1. YFeCrSi2 in I-4m2, (100) surface, 7.7 Å film: PBEsol magnetic moment 0.67 μB per atom
2. Ti3PbO in Pm-3m, on the lattice of Ti3SnO: optB88-vdW magnetic moment 0.44 μB per atom
3. tetragonal YbSe2 in P4/nmm: r²SCAN magnetic moment 0.21 μB per atom
4. tetragonal ScSnMoO6 in P4_2nm: r2SCAN+U magnetic moment 0.00 μB per atom
5. orthorhombic Na2LiBa4AgTe4F4 in P222: r2SCAN+rVV10 magnetic moment 0.00 μB per atom
6. HfMoO4 in C2/m: r2SCAN+U magnetic moment 0.00 μB per atom
7. monoclinic Ag3O2(CO3)2 in P2_1/c: r²SCAN magnetic moment 0.00 μB per atom
8. Cr2Te3 in R-3: PBEsol magnetic moment 1.21 μB per atom; vs experimental value: Cr2Te3 (P-31c): net moment 0.8 μB/atom (from magnetisation measurements)
9. triclinic Mg3Co9Si16O39(CN)F9 in P1: r2SCAN+U (remark: the magnetic order is undecided) magnetic moment 0.35 μB per atom
10. hexagonal Fe3InGe2 in P6/mmm: r²SCAN magnetic moment 0.00 μB per atom
11. cubic CsK4Ag3F12 in Im-3: r²SCAN magnetic moment 0.10 μB per atom
12. RbCdRuBr6 in C2: r2SCAN+rVV10 magnetic moment 0.11 μB per atom